## Li3AuS2 (P42/mcm), start: r²SCAN
GW (G0W0@r2SCAN) results
calculated electronic band gap: 3.3 eV

## HfMoAl (Cmcm)
r²SCAN results
E_form: -0.4 eV per atom

## SrPaN2 (P63/mmc)
PBEsol with the coupling to phonons results
electronic specific heat coefficient γ: 7.92 mJ/(mol K²)

## CsPdF3 (P63/mmc)
r²SCAN results
density: 5.64 g cm⁻³
formation energy with respect to competing phases: 16 meV/atom
E_coh per atom: 3.61 eV per atom

## bismuth cuprate (C2/c)
r2SCAN+rVV10 results
atomic volume: 15 Å³/atom
observed: Bi2CuO4 (P4/ncc): volume 15.04 Å³/atom (diffraction)

## scandium monoarsenide (Fm-3m), lattice parameters set to ScP values
GGA-PBE results
DOS within ~0.2 eV of EF: 0.135 states/eV per atom
direction-averaged Drude plasma frequency: 3.355 eV
(ρλ)_avg over directions: 33.97 10⁻¹⁶ Ω m²

## K3MnCl5 (P63/mcm)
r2SCAN+rVV10 results
atomic volume: 25 Å³/atom

## Ag3Hg2Ga3Se8 (P2)
r2SCAN+rVV10 results
DOS effective mass of electrons mde: 0.15 m_0
effective electron mass mn* in the direction of lowest mass: 0.14 m_0
largest principal value of the conduction-band effective mass tensor: 0.19 m_0
energy separation to the next conduction band at the CBM: 1.13 eV
valence-band DOS effective mass: 2.37 m_0
mh* along the lightest direction: 0.97 m_0

## wurtz-stannite Li2CdGeS4
r2SCAN, static, by perturbation theory results
static Kurtz–Perry effective NLO coefficient dKP: 5.34 pm/V
maximum static SHG coefficient for parallel polarizations: 10.72 pm/V

## Sc2GaAlO6 (Cm)
GGA-PBEsol results
remark: doubtful
directionally averaged hole effective mass (harmonic mean): 1.799 m_0

## Mg3GeSe4 (R3m)
r2SCAN+rVV10, averaged at 300 K results
mean hole effective mass mh*: 0.04 m_0

## PdTe2 (P-3m1), +2.4% biaxial strain in the (0001) plane
GGA-PBEsol results
remark: without LO-TO splitting
maximum zone-center phonon frequency (no LO-TO splitting): 175 1/cm